Simulation summary

We ran r²SCAN+U on CeBr₂Cl (P2₁/m) and found that its site-projected magnetic moment of Ce is 0.99 μ_B.
When Ba₃NpF₁₀ (Cmcm) is calculated with r²SCAN+U, the opposite-spin valence band edge below the VBM is 2.09 eV and the opposite-spin conduction band edge above the CBM is 0.84 eV.
When ordered Rb₀.₈Na₀.₂H (R3̄m) is calculated with DFT-PBEsol (remark: doubtful), the CBM effective mass is 0.48 m_e.
When interstitial H in MgSb2O4 (P42/mbc) (in the growth that favours it most) is calculated with r²SCAN with HSE06 band edges, the E_f(q = +1, EF = E_VBM) is -0.97 eV, the E_f(q = 0, EF = E_VBM) is 1.93 eV and the E_f(q = -1, EF = E_VBM) is 4.41 eV.
When Ag2ZnSiS4 (I-42m) is calculated with ensemble Monte Carlo (on r²SCAN's valleys corrected by HSE06), the electron velocity roll-off from the peak field Ep to 2E_p is 29 %, the peak electron drift velocity is 1.73 10⁷ cm/s, the electric field to reach 90% of the maximum electron drift velocity is 52 kV/cm, the longitudinal electron mobility (∥ E, Monte Carlo) is 420 cm² V⁻¹ s⁻¹, the electric field at peak electron drift velocity is 69 kV/cm and the ensemble-averaged electron energy at a field strength of 100 kV/cm is 0.520 eV.
When Tl on top of AlP(110) is calculated with r²SCAN with HSE06 band edges (remark: this method failed a lab check: a barrier's change between two contacts on one III–V crystal; this method failed a lab check: a barrier's change between two nitrides or other such compounds on Si or Ge), the n-type Schottky barrier is 0.78 eV and the p-type Schottky barrier is 1.48 eV.
When NbSnPtS₆ (P3m1) (+3.38% shear strain between [1-100] and [11-20]) is calculated with r²SCAN+rVV10, the theoretical energy gap is 0.0 eV.
We ran DFT-r2SCAN on Cu₂CoTi₃S₈ (R3̄m) and found that its relative change in magnetic moment per unit volumetric strain, (dM/M)/(dV/V) is 3.38 and its hydrostatic bulk modulus is 99.8 GPa.
We ran r²SCAN+rVV10 on potassium hydrogen oxalate (P2₁/c) and found that its phonon contribution to the Helmholtz free energy (T = 50 K) is 130 meV atom⁻¹, its phonon contribution to the Helmholtz free energy (T = 100 K) is 127 meV atom⁻¹, its phonon contribution to the Helmholtz free energy (T = 200 K) is 117 meV atom⁻¹, its phonon contribution to the Helmholtz free energy (T = 298 K) is 101 meV atom⁻¹, its phonon contribution to the Helmholtz free energy (T = 600 K) is 26 meV atom⁻¹ and its phonon contribution to the Helmholtz free energy (T = 1000 K) is -120 meV atom⁻¹.
We ran r²SCAN with HSE06 band edges on Ni on Sn's site in ilmenite-type ZnSnO3 (R-3) (remark: further charges may be stable) and found that its emission FWHM at room temperature for hole capture in charge state -1 is 0.56 eV.
When Ba2MgPt2 (Ibam) is calculated with DFT-r2SCAN, the total DOS at the Fermi energy calculated with SOC is 0.44 per eV per atom.
We ran DFT (LDA) on RbSnAs (P3m1) and found that its theoretical minimum direct band gap is 0.478 eV.
When Na₂BCl₅ (Cm) is calculated with r²SCAN+rVV10, the valence-band separation Ev1 − Ev2 is 0.00 eV.
We ran r²SCAN+rVV10 on Li₃InBr₆ (C2/c) and found that its hole band mass in a direction inclined at 10° to [001] is 1.2 m_e, its m*h,b is 2.8 m_e and its mh at 10° to the (100) plane normal is 3.4 m_e.
We ran DFT-r2SCAN on AuGaO₂ (P6₃/mmc) and found that its CBM effective mass is 0.41 m_e.
When monoclinic NiP2 (C2/c) is calculated with DFT-r2SCAN, the ρ is 4.55 g/cm3, the E_hull (compound itself excluded from the hull) is 20 meV atom⁻¹ and the E_coh per atom is 4.22 eV/atom. Experiment gives it a density of 4.62 g/cm³.
When Ni₁₇S₁₈ (R3̄m) is calculated with DFT-r2SCAN, the shear modulus of elasticity is 40.4 GPa, the tensile modulus is 108 GPa, the Poisson ratio is 0.33, the ρ is 5.27 g/cm3, the hydrostatic bulk modulus is 108 GPa and the elastic anisotropy (universal index) is 0.30.
We ran DFT-r2SCAN on ordered Ba₂.₅Sr₀.₅Pd₂ (C2/m) and found that its relative change in magnetic moment per unit volumetric strain, (dM/M)/(dV/V) is -0.26 and its hydrostatic bulk modulus is 18.6 GPa.
When Neᵢ in Zr₁₅N₁₆ (P1̄) is calculated with DFT-r2SCAN, the binding energy of a single interstitial Ne atom is -1.59 eV, the excess volume of the cell with one added Ne atom over the pristine cell is 4.4 Å3 and the net spin moment change of the simulation cell after inserting one neon atom is 0.00 μ_B.
We ran r²SCAN+rVV10 on RbAgUSe₃ (Cmcm) (at 300 K) and found that its isochoric volumetric heat capacity is 1.42 MJ/(m³ K).
When KMoO(P₂O₇) (P2₁/c) is calculated with r²SCAN+U, the ΔEf is -2.4 eV/atom.
We ran DFT-r2SCAN on Nb₂(PO₄)₃ (Pbcn) and found that its 4d-projected local density of states at the Fermi level per eV per niobium atom is 1.05, its 3p-projected local density of states at the Fermi level per eV per phosphorus atom is 0.045 and its 2p-projected local density of states at the Fermi level per eV per oxygen atom is 0.046.
When Mn₂ZrO₆ (C2/m) is calculated with DFT-HSE06, the theoretical direct band gap is 2.58 eV.
We ran r²SCAN+U on perovskite dysprosium chromite and found that its average volume per atom is 11 Å3/atom. Experiment gives DyCrO3 (Pnma) a volume of 11.01 Å³/atom (diffraction).